intermetallic Ta₂Os [P3̄m1] was studied in r²SCAN, where its volume equals 16.5 Å³ per atom.

Within GGA-PBEsol, chalcocyanite (CuO₄S) is found to have a volume of 11.4 Å³ per atom. Experiment gives it a volume of 11.30 Å³/atom (diffraction).

Within r²SCAN, Y2Hf2N3 [C2/m] is found to have a volume of 15.1 Å³ per atom.

Within EAM (force field), intermetallic Co₃PtCu₄ [P2/m] is found to have a volume of 11.7 Å³ per atom.